Computed values

crystal; symmetry; case; lab value; functional; remark; result
La2ZnSnO6(10-14) slab; R-3; top layer 2 O, then La2ZnSnO2; -; DFT (r2SCAN); -; calculated gap at face 2.87 eV
HfVO3; R3c; -; -; hybrid DFT (HSE06); -; net magnetic moment 0.00 μB/atom
AuGaS2; I-42d; -; -; DFT (r2SCAN); -; "calculated least direct gap 0.37 eV; calculated band gap with spin-orbit coupling 0.24 eV"
brookite TiO2; -; -; TiO2 (tetragonal): bulk modulus 206 GPa (293 K, polycrystal average from single-crystal data); DFT (r2SCAN); -; hydrostatic bulk modulus 216 GPa
Hf5ZrAlAs2; Amm2; -; -; r2SCAN+SOC; -; density of states within about 0.2 eV of the Fermi level 0.261 states/eV per atom
SrGeO3; P-1; -; SrGeO3 (cubic perovskite, Pm-3m): smallest direct gap 3.5 eV; hybrid DFT (HSE06); -; calculated least direct gap 5.15 eV
DyMg4O(BO3)3; Cm; -; -; G0W0@r2SCAN; 4f levels left out; calculated band gap by G0W0 7.43 eV
CO2-III; Cmce; -; CO2 (solid, Pa-3): refractive index 1.41 (at 589 nm); HSE06+BSE; -; "binding energy of the lowest direct exciton 4.895 eV; refractive index at 589 nm with excitons 1.503"
BiInS3; Pnma; electrons; -; HSE06 + SOC; -; "Seebeck coefficient at 600 K (doping 1e+18 per cm³) -520 μV/K; Seebeck coefficient at 600 K (doping 1e+19 per cm³) -324 μV/K; Seebeck coefficient at 600 K (doping 1e+20 per cm³) -145 μV/K; Seebeck coefficient at 600 K (doping 1e+21 per cm³) -39 μV/K"
L10 CoPt; P4/mmm; +1.2% uniaxial strain along [110]; unstrained CoPt (P4/mmm): net moment 1.2 μB/atom; LAK; -; net magnetic moment 1.24 μB/atom
TaMnFeAl; F-43m; -; -; DFT (r2SCAN); -; "elastic constant (C11) 197 GPa; elastic constant (C12) 127 GPa; elastic constant (C44) 115 GPa"
Sr3Cr(BO3)3; R-3; at 300 K; -; r2SCAN+U; -; "cubic forces at classical thermal displacements percent of harmonic 14; four phonon percent of heat carrying phonons scattering 5; tunnelling percent of conductivity 12"